Formula; Space group; Case; experimental value; Method; Result
β-Si3N4; P63/m; P on Si's site next to P on Si's site; -; r2SCAN; "metastable trap level Et − Ev (2+/1+) 2.81 eV; metastable trap level Et − Ev (1+/0) 1.64 eV; metastable trap level Et − Ev (0/1−) 4.13 eV; metastable trap level Et − Ev (1−/2−) 3.70 eV"
tetragonal Y₃Ru₂Pt; P4/mmm, #123; constrained to the Y₃Ru₂Ni lattice; -; PBEsol; resistivity ρ at 300 K 7 μΩ·cm
rhombohedral Nb₂IrGa₃; R3̄m, #166; -; -; r2SCAN; "ρ 10.55 g/cc; average nearest-neighbor distance 2.660 Å; a 5.129 Å; c-axis lattice parameter 12.17 Å; mean distance between the niobium site and the 16 closest atoms 3.009 Å"
monoclinic Li₃PuS₄; P2/c, #13; -; -; r2SCAN; "average Bader charge of Li 0.90 e; average Bader charge of Pu 1.94 e; average Bader charge of S -1.16 e"
orthorhombic Pd₃Au₄Zn₂; Immm, #71; -; -; HSE06; computed bandgap 0.0 eV
monoclinic Na₂ZnO₂; P2₁/c, #14; (111̄) surface plane; -; r2SCAN; surface energy 0.7 J/m^2
monoclinic Cu₂CdGeTeSe₃; Cm, #8; substitutional N impurity at the Se site, 2a (0.89, 0, 0.75), allowed μi giving the lowest defect ΔHf; -; r²SCAN+rVV10 with HSE06 band edges; formation energy (EF = Eg/2) 2.47 eV
monoclinic LaNbO₄; P2/c, #13; -; LaNbO4 (monoclinic fergusonite, C2/c): band gap 4.35 eV (powder, UV-vis diffuse reflectance); DD-RSH-CAM; "computed widest DOS gap near the Fermi level EF 6.123 eV; computed electronic gap between occupied and empty levels 6.123 eV"